ScMgRhPd [F-43m] by DFT (r2SCAN) -> bulk modulus B 127 GPa
monoclinic MgMoO4 (110) with a cubic Si (111) overlayer by r²SCAN+rVV10 with HSE06 band edges -> valence band step from MgMoO4 to Si 3.98 eV
Ca2PdF6 [Cmce], at 600 K by DFT (r2SCAN) -> frequency ω at which the normalized cumulative κL reaches 50% 62 cm^-1, frequency ω at which the normalized cumulative κL reaches 90% 212 cm^-1
FeNi2Pt [I-4m2] by hybrid DFT (HSE06) -> theoretical Eg 0.00 eV
Li2Pt3B [P4332] by r²SCAN+rVV10 -> cell volume per atom 12.9 Å^3/atom [measured: volume = 12.84 Å³/atom (diffraction)]
Cd2TeSe [Pna21] by hybrid DFT (HSE06) -> cell volume per atom 32.0 Å^3/atom
RaSr2In6O12 [P-6] by hybrid DFT (HSE06) -> theoretical minimum direct band gap 3.47 eV, bandgap calculated with spin–orbit coupling (SOC) 3.35 eV, theoretical smallest direct gap including spin–orbit coupling (SOC) 3.43 eV
Pd (111)/Sn-ended SrSnO3 (010) by r²SCAN+rVV10 (remark: this method failed a lab check: a work of adhesion's change between two substrates) -> interface separation energy 1.81 J/m2, work of adhesion (limited to the metal's work of cohesion) 1.81 J/m2, wetting angle 92 degrees
ordered Mg0.25Cd0.75Se [P-43m], Se_Cd center by r²SCAN+rVV10 with HSE06 band edges -> (2-/-) thermodynamic transition level above the valence band edge 1.86 eV, (2-/-) thermodynamic transition level below the conduction band edge 0.17 eV
LiTl2MoF6 [Fm-3m] by r²SCAN+U shifted to the HSE06 gap -> direct absorption onset at α = 10 μm⁻¹ 4.90 eV, α_dir(589 nm) 0.00 per μm, ideal solar cell efficiency η (thickness L = 0.5 μm, direct absorption) 0.0 %
Rb2Zr3Te6 [C2/m] by DFT (r2SCAN) -> formation energy from the elements -1.18 eV/atom
NaGdI4 [P2/m] by PBEsol ΔSCF, scaled to measurement -> estimated position of the lowest-energy 4f–5d absorption of trivalent cerium 3.13 eV
Ru4Si3Ge [R3], +2.4% uniaxial strain along [1-100] by PBEsol+SOC (remark: doubtful: the gap is so narrow that the bands may be crossed or inverted) -> theoretical Eg 0.02 eV
Zr5Fe [C2/m] by DFT (r2SCAN) -> elastic modulus c11 162 GPa, elastic modulus c12 64.7 GPa, elastic modulus c13 62.2 GPa, elastic modulus c22 170 GPa, elastic modulus c23 71.1 GPa, elastic modulus c33 146 GPa
DyAuGe [P63mc], hole carriers by hybrid DFT (HSE06) -> max. power factor/τ (T = 300 K) 1.0 ×10¹⁰ W/(m K² s), max. power factor/τ (T = 600 K) 4.5 ×10¹⁰ W/(m K² s), max. power factor/τ (T = 900 K) 10 ×10¹⁰ W/(m K² s)
CuZn2AlS4 [I-42m], neutral v_Cu center, Cu-rich by DFT (r2SCAN) -> formation energy 0.95 eV
C18H26Cl2N2 [P-1] by r²SCAN+rVV10 shifted to the HSE06 gap -> long-wavelength refractive index 1.74, optical dielectric constant 3.02, index of refraction n for 589 nm light 1.79, long-wavelength Δn 0.300, birefringence Δn at 589 nm 0.357, Abbe coefficient 20
Nb3VW4 [P4/mmm] by DFT (r2SCAN) -> orbital-resolved DOS at EF for Nb 4d (eV⁻¹ per Nb atom) 0.43, orbital-resolved DOS at EF for V 3d (eV⁻¹ per V atom) 0.81, orbital-resolved DOS at EF for W 5d (eV⁻¹ per W atom) 0.56
HfRuIrAl [F-43m] by r²SCAN+rVV10 -> cell volume per atom 15.1 Å^3/atom
CaMnO2 [P21/m] by r²SCAN+U -> total magnetic moment per atom 0.00 μB/atom
C2H2CuN3 [P-1] by r²SCAN+rVV10 -> per-atom electron population of the occupied H(1s) states 0.6, VBM-referenced center of mass of the occupied H 1s partial DOS -7.96 eV
HfZr2Rh [Cmcm] by DFT (r2SCAN) -> theoretical Eg 0.00 eV
MgMnF4 [Cmmm] by r²SCAN+U -> cell volume per atom 12.0 Å^3/atom
Hf2N2Se [P-3m1], at 600 K by DFT (r2SCAN) -> median vg of heat-carrying phonons along the κ_max direction 1.7 km/s, median τ of heat-carrying phonons along the κ_max direction 6.8 ps
VNi4Ga [C2/m] by DFT (r2SCAN) -> L* (CIELAB colour) 85, CIELAB a* (+ red, − green) -3, CIELAB yellow-blue coordinate b* 2, metric chroma C*ab 3
Zn4P6N12S [I-43m], -4.5% uniaxial strain along [111] by DFT (PBEsol) -> cell volume per atom 11.6 Å^3/atom
YPd6Si4 [P-6m2] by DFT (r2SCAN) -> total magnetic moment per atom 0.00 μB/atom
AlTaO4 [I41md], Cl_O center, site 8b at 0 0.2 0.25 by r²SCAN with HSE06 band edges (remark: further charges may be stable) -> (0/+) thermodynamic transition level above the valence band edge 3.55 eV, (0/+) thermodynamic transition level below the conduction band edge 0.72 eV
Na3Au5S4 [Ccce] by DFT (r2SCAN) -> total magnetic moment per atom 0.00 μB/atom
BiIn3S4 [Cc] by r²SCAN+rVV10 shifted to the HSE06 gap -> theoretical absorption threshold measured from the band-gap energy 0.15 eV, direct absorption onset at α = 10 μm⁻¹ 2.11 eV, α_dir(589 nm) 9.9 per μm, ideal solar cell efficiency η (thickness L = 0.5 μm, direct absorption) 28.2 %
Mg2MoO5 [C2] by CHGNet 0.3.0 (machine-learned potential) -> cell volume per atom 12.5 Å^3/atom
Co2ZnB [C2/m] by DFT (r2SCAN) -> maximum spin moment within an atomic sphere 1.28 μB